First-principles data

Formula & Symmetry & Case & Method & Result & measured \\
\hline
tetragonal Rb2Ag2F5 & P4/mmm, tetragonal & - & HSE06 hybrid DFT & computed energy gap 0.0 eV & - \\
orthorhombic Lu2Hf3Si4 & Pnma, orthorhombic & - & r2SCAN meta-GGA & mean formation energy of a set of vacancies 2.26 eV & - \\
cubic MnCu3Te4 & P-43m, cubic & neutral Mn vacancy defect, 32-atom host supercell & HSE06 hybrid DFT & net magnetic moment of the simulation cell (spin only) 8.538 μB; maximum local spin moment 4.133 μB & - \\
CuGaOS & P21/c & - & HSE06 hybrid DFT & electronic contribution to the dielectric constant 4.90; optical refractive index 2.21; birefringence Δn 0.164; reflectance in the transparent region below the gap 0.143; optical polarizability 9.04 Å³ per formula unit & - \\
GaAl3N3P & Amm2 & - & DFT (PBEsol) & arithmetic mean of the Voigt and Reuss shear moduli 80.86 GPa; modulus of elasticity (Hill average) 205.5 GPa; Poisson's ratio from the Hill-averaged bulk and shear moduli 0.271; theoretical Vickers hardness (H_v, empirical model) 12.21 GPa; longitudinal acoustic velocity (polycrystalline average) 8.407 km/s; polycrystalline transverse sound velocity 4.712 km/s & - \\
cubic MnZr4S8 & F-43m, cubic & - & r2SCAN meta-GGA & d ln μ/d ln V of the magnetic moment μ 0.59; B 59.5 GPa & - \\
hexagonal Th7Rh3 & P6_3mc, hexagonal & - & PBE0 & average volume per atom 27 A^3/atom & volume = 27.40 Å³/atom (diffraction) \\
orthorhombic Au4ZnGe & Fddd, orthorhombic & - & DFT-LDA & DOS within ~0.4 eV of E_F 0.359 states/eV per atom & - \\
monoclinic Zr5O2 & C2/c, monoclinic & (22-1)-oriented surface & the study of adsorption in HSE06+D4 (starting from r2SCAN's structures) & ΔE_H* (HSE06+D4) -1.54 eV & - \\
MnCo3Al2 & P4/mmm & - & r2SCAN meta-GGA & d ln μ/d ln V of the magnetic moment μ 0.69; B 182 GPa & - \\
rhombohedral Hf2V3Pt & R-3m, rhombohedral & +1.5% [0001] uniaxial strain & PET-OMAD-S (machine-learned potential) & E_strained − E_unstrained 2.226 meV/atom; uniaxial tensile stress (negative in compression) 3.072 GPa & - \\
BaGa2As2 & P21/c & Ge on As's site, site 4e at 0.24 0.68 0.05, in the growth that favours it most & r2SCAN+rVV10 with HSE06 band edges & defect formation energy of the 0 charge state for E_F at the valence band edge 0.94 eV; defect formation energy of the -1 charge state for E_F at the valence band edge 1.18 eV & - \\
triclinic TlHg2InCl4 & P1, triclinic & - & r2SCAN+rVV10 & m* of holes at 5° from the a-axis 0.26 m_e; hole effective mass at 24° from the normal to the ab plane 0.92 m_e; hole effective mass at 16° from the normal to the ac plane 3.2 m_e & - \\
monoclinic Y2Co2Ru & C2/c, monoclinic & - & r2SCAN + spin-orbit coupling & spin magnetisation 0.35 T & - \\
triclinic MgMn2(PO4)2F2 & P-1, triclinic & - & r2SCAN+U & d ln μ/d ln V of the magnetic moment μ 0.16; B 89.2 GPa & - \\
CrB4 & Immm & +0.8% uniaxial strain along [100] & r2SCAN meta-GGA & average volume per atom 7 A^3/atom & unstrained CrB4 (Immm): volume = 7.48 Å³/atom (293 K, diffraction) \\